crystal	symmetry	case	lab value	functional	remark	result
AgCuInGaSe4	I-4	-	-	SOGGA	-	formation energy -0.4 eV per atom
SnAg3	P63/mmc	-	SnAg3 (Pmmn): volume = 18.49 Å³/atom (diffraction)	r2SCAN	-	volume 19 Å³ per atom
Cu2InAlSe2S2	C2	-	-	r2SCAN	-	bulk over shear modulus 2.51; longitudinal sound speed 4.83 km/s; transverse sound speed 2.46 km/s; mean sound speed 2.76 km/s; Debye temperature 296 K; minimum lattice thermal conductivity 0.71 W/(m K)
RuSbAs	Pmn21	-	-	r2SCAN	-	rms displacement along one axis at 298 K (Ru) 0.055 Å; rms displacement along one axis at 298 K (Sb) 0.062 Å; rms displacement along one axis at 298 K (As) 0.063 Å
tetragonal InGaAs2 (112) [zincblende (110)] on top of cubic CdSe (110), fit 2	-	-	-	HSE06	not checked against measurements	valence offset (film less substrate) 0.88 eV; conduction offset (film less substrate) 0.08 eV
cubic CuI (100) on top of chalcopyrite CuAlTe2 (001), fit 3	-	-	-	HSE06	not checked against measurements	valence offset (film less substrate) 0.04 eV; conduction offset (film less substrate) 0.48 eV
Ga12WTb4	Im-3m	-	-	r2SCAN	-	shear modulus 48 GPa; Young's modulus 122 GPa
Mg2ScCSb	P4/mmm	-	-	r2SCAN	-	states at the Fermi level per eV per atom of its element (Sc 3d) 0.16; states at the Fermi level per eV per atom of its element (C 2p) 0.14; states at the Fermi level per eV per atom of its element (Sb 5s) 0.003; states at the Fermi level per eV per atom of its element (Sb 5p) 0.12
CdCsAs	P4/nmm	-	-	PBEsol	-	lowest optical phonon at the zone centre (negative if imaginary) 49.67 cm⁻¹
SnGa4As2Se	I-42m	-	-	TM	-	formation energy -0.2 eV per atom
In2Ag9Sr3	Immm	-	-	r2SCAN	-	field gradient Vzz (In) -6.21 ×10²¹ V/m²; field gradient's asymmetry (In) 0.94; quadrupole coupling size (In) 116 MHz; highest NQR line (In) 17.9 MHz
corundum (Al2O3)	-	N–vacancy defect pair (N_O–V_O)	-	HSE06	N_O(+4) may not be converged	binding energy (positive if they attract) (Fermi level at the valence band's top) -1.37 eV
CuMoTi4	P4/mmm	-	-	r2SCAN	-	reflectance (450 nm) 51 %; reflectance (550 nm) 58 %; reflectance (633 nm) 60 %; reflectance (650 nm) 61 %
Rh3Fe2Mg	P4/mmm	-	-	r2SCAN	-	colour CIELAB (L*) 82; colour CIELAB (a*) -2; colour CIELAB (b*) 1; colour CIELAB (C*) 3
YbP5	P21	-	-	r2SCAN	-	electrons per atom (filled shells, Yb 5d) 1.9; electrons per atom (filled shells, Yb 4f) 13.5; band centre from the Fermi level (filled shells, Yb 4f) -0.96 eV; electrons per atom (filled shells, P 3p) 3.4; band centre from the Fermi level (filled shells, P 3p) -3.91 eV
Al5Ti3	Pmmm	-	-	r2SCAN	-	shear modulus 87.1 GPa; Young's modulus 210 GPa; Poisson ratio 0.20; density 3.65 g/cm³; hydrostatic bulk modulus 118 GPa; universal anisotropy index 0.26
diamond cubic Si	Fd-3m	Al on Si's site next to interstitial Co	-	HSE06	-	binding energy (positive if they attract) (Fermi level at the valence band's top) 0.67 eV; binding energy (positive if they attract) (Fermi level at mid-gap) 0.67 eV; binding energy (positive if they attract) (Fermi level at the conduction band's bottom) 0.61 eV; binding energy (positive if they attract) (between neutral defects) 1.76 eV
V5B2As	I4/mcm	-	-	r2SCAN	-	volume 11 Å³ per atom
ordered Sr0.5Ca0.5NiAs	P-3m1	-	-	r2SCAN	-	wavelength (dip in reflectance) 580 nm; reflectance (dip in reflectance) 38 %
CoFe4Ta	F-43m	-	-	r2SCAN	-	nearest neighbours (Fe–Fe) 2.36 Å; nearest neighbours (Fe–Co) 2.78 Å; nearest neighbours (Ta–Fe) 2.78 Å
Co13Fe2	P-1	-	-	r2SCAN	-	field gradient Vzz (Fe) 0.71 ×10²¹ V/m²; field gradient's asymmetry (Fe) 0.40
AcCaKCl6	P-31c	-	-	r²SCAN+rVV10	-	mean Bader charge (K) 0.88 e; mean Bader charge (Ca) 1.60 e; mean Bader charge (Ac) 2.27 e; mean Bader charge (Cl) -0.79 e
CrTi2V2O8	P1	-	-	r²SCAN+U	the magnetic order is undecided	largest atomic moment 2.38 μB; magnetisation 0.17 T; lead of parallel spins over the best other order -13 meV per magnetic atom
Pd3Sc2Ge2	C2/m	-	-	r2SCAN	-	elastic constant (C44) 63.6 GPa; elastic constant (C55) 49.2 GPa; elastic constant (C66) 51.6 GPa; elastic constant (C15) 10.7 GPa; elastic constant (C25) 20.8 GPa; elastic constant (C35) -10.3 GPa